{"compound": "Cu₂In₂O₅", "space_group": "No. 33", "method": "DFT-r2SCAN", "dω/dP of the highest-frequency phonon [cm-1/GPa]": 5.2, "Gruneisen parameter of the highest phonon mode": 1.18, "minimum mode Grüneisen parameter γ_min (ω ≥ 50 cm-1)": -0.9, "bulk modulus of elasticity [GPa]": 144}
{"compound": "C₄H₈CuF₂N₂O₂", "space_group": "No. 14", "method": "r²SCAN+rVV10", "mean Bader charge on nitrogen atoms [e]": -1.29, "mean Bader charge on hydrogen atoms [e]": 0.38, "mean Bader charge on copper atoms [e]": 1.33, "mean Bader charge on carbon atoms [e]": 0.55, "mean Bader charge on oxygen atoms [e]": -1.24, "mean Bader charge on fluorine atoms [e]": -0.77}
{"compound": "Cu2HgSiTeS3", "space_group": "Cm", "system": "(001) surface", "method": "r²SCAN+rVV10", "remark": "perhaps lowered by a distortion", "E_surf [J m⁻²]": 0.73}
{"compound": "Cu5AgBe3Al", "space_group": "P4mm", "method": "DFT-r2SCAN", "mean atomic volume [Å³ per atom]": 11.2}
{"compound": "cubic Ge(110) deposited on cubic Si(110), fit 3", "measured": "the interface of Si with Ge: valence band offset 0.74 eV (in size, Ge grown on Si, not strain-free)", "method": "r²SCAN+rVV10", "valence band offset E_v(film) − E_v(substrate) [eV]": 0.75}
{"compound": "Pb2Mg6Se4Te3S", "space_group": "Fmm2", "system": "-2% biaxial strain in the (001) plane", "method": "DFT-HSE06", "calculated energy gap [eV]": 1.92}
{"compound": "Ga₂Al", "space_group": "No. 123", "system": "(001) facet, 6.1 Å film", "method": "DFT-HSE06", "near-Fermi-level density of states (DOS, window half-width ≈ 0.2 eV) [states/eV per atom]": 0.492}
{"compound": "Ca₅Si₂N₆", "space_group": "No. 15", "system": "mobile electrons", "method": "r²SCAN + SOC", "thermopower S with 1e+18 carriers/cm³ at 900 K [μV K⁻¹]": -628, "thermopower S with 1e+19 carriers/cm³ at 900 K [μV K⁻¹]": -432, "thermopower S with 1e+20 carriers/cm³ at 900 K [μV K⁻¹]": -251, "thermopower S with 1e+21 carriers/cm³ at 900 K [μV K⁻¹]": -106}
{"compound": "GaAl₂N₃", "space_group": "No. 38", "measured": "GaAl2N3 (alloy, P63mc): band gap 4.87 eV (film, optical transmittance and reflectance)", "method": "DFT-HSE06", "calculated direct band gap [eV]": 3.722}
{"compound": "Rb2Sn2O3", "space_group": "R-3m", "method": "perturbation theory (r²SCAN)", "ε_∞ (AMSET input)": 4.6}
{"compound": "Sr2PdZn", "space_group": "R3m", "method": "DFT (LDA)", "near-Fermi-level density of states (DOS, window half-width ≈ 0.2 eV) [states/eV per atom]": 0.526}
{"compound": "SbOCl (antimony chloride oxide)", "space_group": "No. 14", "method": "DFT-r2SCAN", "Sb 5s electron count per atom (filled states)": 1.6, "mean energy of the filled antimony 5s states measured from the valence band edge [eV]": -6.19, "Sb 5p electron count per atom (filled states)": 1.5, "mean energy of the filled antimony 5p states measured from the valence band edge [eV]": -3.30, "O 2p electron count per atom (filled states)": 5.0, "mean energy of the filled oxygen 2p states measured from the valence band edge [eV]": -3.28}
{"compound": "La₂Fe₃Ni", "space_group": "No. 166", "method": "DFT-r2SCAN", "plasma frequency [eV]": 2.18, "Fermi-surface rms average of v_F [×10⁵ m/s]": 1.65, "λ × ρ_0 [×10⁻¹⁶ Ω m²]": 19.5, "plasma frequency along the direction where it is lowest [eV]": 1.47, "highest plasma frequency ω_p in any direction [eV]": 2.45, "resistivity–mean free path product along the best axis [×10⁻¹⁶ Ω m²]": 15.9}
{"compound": "rhombohedral RbLaS₂(0001) deposited on tetragonal BaO₂(001), fit 3", "method": "r²SCAN+rVV10 with HSE06 band edges", "valence band offset E_v(film) − E_v(substrate) [eV]": 2.67, "conduction band offset E_c(film) − E_c(substrate) [eV]": 2.24}
{"compound": "RhCu₄Zn", "space_group": "No. 12", "method": "DFT-r2SCAN", "interband ε_2 at 3 eV": 11, "interband ε_2 at 5 eV": 6.6}
{"compound": "Pb2Zn2BiSbF2", "space_group": "P4mm", "method": "DFT-r2SCAN", "density [g/cm^3]": 8.509, "mean NN distance [Å]": 2.661, "a-axis lattice constant [Å]": 4.247, "length of lattice vector c [Å]": 9.886, "average of the 4 shortest interatomic distances from the Pb site [Å]": 2.566}